Calculated properties

When Tl2O3 (Ia-3) is measured, the band gap is 1.6 eV (avicennite).
Q: What does PBE0 give for thallium(III) oxide (Tl2O3) (space group Ia-3, #206)?
A: The computed direct gap Eg^dir is 0.91 eV.

Task: estimate the HSE06 hybrid DFT result for C4H10ClN (space group Pnma, #62).
Answer: computed direct gap Eg^dir 6.71 eV and computed SOC-corrected band gap 6.59 eV

Task: estimate the HSE06 hybrid DFT result for FePdF6 (space group R-3, #148).
Answer: computed direct gap Eg^dir 2.26 eV

Task: estimate the HSE06 hybrid DFT result for bismuth magnesium titanate (Bi2MgTiO6) (space group P1, #1).
Answer: computed direct gap Eg^dir 3.95 eV, computed SOC-corrected band gap 3.06 eV and computed lowest direct energy gap with spin–orbit effects 3.68 eV

Task: estimate the HSE06 hybrid DFT result for CuPN2 (space group I-42d).
Answer: computed direct gap Eg^dir 3.72 eV, ρ 5.30 g/cm3 and E_compound − E_competing phases -13 meV atom⁻¹

Task: estimate the HSE06 hybrid DFT result for RbNaIn2Br4 (space group P2/m).
Answer: computed direct gap Eg^dir 2.93 eV and computed SOC-corrected band gap 2.89 eV

Q: What does HSE06 hybrid DFT give for K2SiP2 (space group Ibam, #72)?
A: The computed direct gap Eg^dir is 2.55 eV and the computed SOC-corrected band gap is 1.98 eV.

Experiment gives Bi2Se3 (R-3m) a band gap of 0.27 eV (tetradymite, 298 K) and a density of 7.51 g/cm³ (tetradymite).
Q: What does HSE06+D3 give for bismuth selenide (Bi2Se3) (space group R-3m, #166)?
A: The computed direct gap Eg^dir is 0.58 eV, the computed SOC-corrected band gap is 0.24 eV, the ρ is 7.98 g/cm3 and the E_compound − E_competing phases is -63 meV atom⁻¹.

Q: What does r2SCAN meta-GGA give for BiInSnO6 (space group P42nm, #102)?
A: The computed direct gap Eg^dir is 0.31 eV and the computed SOC-corrected band gap is 0.34 eV.

Task: estimate the HSE06 hybrid DFT result for vanadium oxytrifluoride (VOF3) (space group Cm, #8).
Answer: computed direct gap Eg^dir 4.95 eV and computed SOC-corrected band gap 4.95 eV

Q: What does HSE06 hybrid DFT give for Cs3RbTe2 (space group P-4m2, #115)?
A: The computed direct gap Eg^dir is 2.63 eV, the computed SOC-corrected band gap is 2.42 eV and the computed lowest direct energy gap with spin–orbit effects is 2.44 eV.

Q: What does HSE06 hybrid DFT give for RbAuUSe2S (space group C2/m)?
A: The computed direct gap Eg^dir is 2.03 eV.

Q: What does HSE06 hybrid DFT give for Ra3Fe2O8 (space group R-3m)?
A: The computed direct gap Eg^dir is 1.85 eV and the computed SOC-corrected band gap is 1.64 eV.

Q: What does HSE06 hybrid DFT give for LiGdSe2 (space group R-3m, #166)?
A: The computed direct gap Eg^dir is 2.35 eV.

Experimentally, PbBiO2Cl (Cmcm) has an optical gap of 2.45 eV (at an unstated temperature, by diffuse reflectance, on a powder).
Q: What does mBJ give for perite (PbBiO2Cl) (structure from r2SCAN relaxation)?
A: The computed direct gap Eg^dir is 3.01 eV.

As measured, LiGaTe2 (I-42d) has a band gap of 2.31 eV (chalcopyrite).
Q: What does PBEsol-1/2 give for chalcopyrite LiGaTe2 (space group I-42d) (on the r2SCAN+rVV10 structure)?
A: The computed direct gap Eg^dir is 2.56 eV.

Task: estimate the r2SCAN meta-GGA result for potassium dithioferrate (KFeS2) (space group C2/c, #15).
Answer: computed direct gap Eg^dir 1.45 eV

Q: What does HSE06 hybrid DFT give for Sr3TiGe2O9 (space group P-3m1)?
A: The computed direct gap Eg^dir is 4.50 eV and the computed SOC-corrected band gap is 4.20 eV.

Q: What does HSE06 hybrid DFT give for silver sodium nitrite (NaAg(NO2)2) (space group Fdd2, #43)?
A: The computed direct gap Eg^dir is 3.93 eV and the computed SOC-corrected band gap is 3.76 eV.

Task: estimate the HSE06 hybrid DFT result for NaSb2 (space group C2/m).
Answer: computed direct gap Eg^dir 0.68 eV, computed SOC-corrected band gap 0.27 eV and computed lowest direct energy gap with spin–orbit effects 0.63 eV

Task: estimate the HSE06 hybrid DFT result for Na2PdBr6 (space group P21/c).
Answer: computed direct gap Eg^dir 1.87 eV, computed SOC-corrected band gap 1.67 eV and computed lowest direct energy gap with spin–orbit effects 1.69 eV

Q: What does HSE06 hybrid DFT give for C4H3BrN2 (space group P21/c, #14)?
A: The computed direct gap Eg^dir is 4.50 eV and the computed SOC-corrected band gap is 4.50 eV.

Q: What does HSE06 hybrid DFT give for HgCd2S3 (space group Cc)?
A: The computed direct gap Eg^dir is 1.52 eV, the computed SOC-corrected band gap is 1.51 eV and the computed lowest direct energy gap with spin–orbit effects is 1.51 eV.

In the lab, CuFeO2 (R-3m) shows a density of 5.41 g/cm³ (delafossite).
Task: estimate the HSE06 hybrid DFT result for delafossite cuprous ferrite.
Answer: computed direct gap Eg^dir 1.62 eV, ρ 5.49 g/cm3 and E_compound − E_competing phases 6 meV atom⁻¹

Q: What does GW (G0W0@r2SCAN) give for In6TeO12 (space group R-3, #148)?
A: The computed direct gap Eg^dir is 3.20 eV, the renormalisation factor Z at the valence-band maximum is 0.77, the quasiparticle weight at the conduction band minimum is 0.83, the computed SOC-corrected band gap is 3.20 eV and the computed lowest direct energy gap with spin–orbit effects is 3.20 eV.

Q: What does r2SCAN+U give for Sr3CaMn2O8 (space group P4mm, #99)?
A: The computed direct gap Eg^dir is 1.25 eV.

Q: What does HSE06 hybrid DFT give for Hg3ZrO2F6 (space group P-3m1, #164)?
A: The computed direct gap Eg^dir is 3.80 eV, the computed SOC-corrected band gap is 3.63 eV and the computed lowest direct energy gap with spin–orbit effects is 3.73 eV.

Task: estimate the HSE06 hybrid DFT result for Zn2CrO4 (space group Imma).
Answer: computed direct gap Eg^dir 1.29 eV

Q: What does LC-ωPBE give for pyrite-type nickel disulfide (structure from r2SCAN relaxation)?
A: The computed direct gap Eg^dir is 7.24 eV.

Q: What does HSE06 hybrid DFT give for SrCu2S2 (space group I4/mmm, #139)?
A: The computed direct gap Eg^dir is 2.19 eV and the computed SOC-corrected band gap is 2.12 eV.

Task: estimate the HSE06 hybrid DFT result for C13H9BrF3N (space group P21/m).
Answer: computed direct gap Eg^dir 3.73 eV and computed SOC-corrected band gap 3.66 eV

Experimentally, Gd3Ga5O12 (Ia-3d) has a band gap of 5.7 eV (garnet, 298 K).
Q: What does PBE+D3 give for gadolinium gallium garnet (Gd3Ga5O12) (space group Ia-3d, #230)?
A: The computed direct gap Eg^dir is 3.28 eV.